Calculated properties

crystal, space group, case, lab value, theory, result
AgI, F-43m, -, AgI (phase not stated): electron mass 0.53 m_e (weighted average over directions), DFT-PBE, electron effective mass 0.18 m_e
K2Te, Fm-3m, +1% biaxial strain in the (001) plane, unstrained K2Te (Fm-3m): volume 45.15 Å³/atom (diffraction), PBE+D3, volume 45.7 Å³/atom
HfSiC₂, "R3m, rhombohedral", +1.2% (0001) biaxial strain, -, SCAN, volume 13.3 Å³/atom
Sr₂AlSi₂, "I4/mmm, tetragonal", "wavelength: 555, thickness: 10", -, "PBEsol, from the optical spectrum", plasma energy of the free electrons 4.73 eV
Ra3(O2)F4, P21/c, -, -, r2SCAN+rVV10, energy above competing phases 34 meV/atom
PtRh2O4, Pmmn, -, -, DFT-r2SCAN, magnetic moment 0.00 μB/atom
α-MoB₂, "P6/mmm, hexagonal", at 20 gigapascals, MoB2 (phase not stated) at ambient pressure: Young's modulus 569 GPa, PET-OMAD-S (machine-learned potential), shear modulus (Hill average) 215.9 GPa; Young's modulus (Hill average) 542.8 GPa; elastic constant C11 700.8 GPa; elastic constant C12 171.0 GPa; elastic constant C13 267.1 GPa; elastic constant C33 541.8 GPa
SiONH, "Ima2, orthorhombic", -, -, DFT-PBE, density 2.05 g/cm³; energy above competing phases 25 meV/atom; cohesive energy 5.26 eV/atom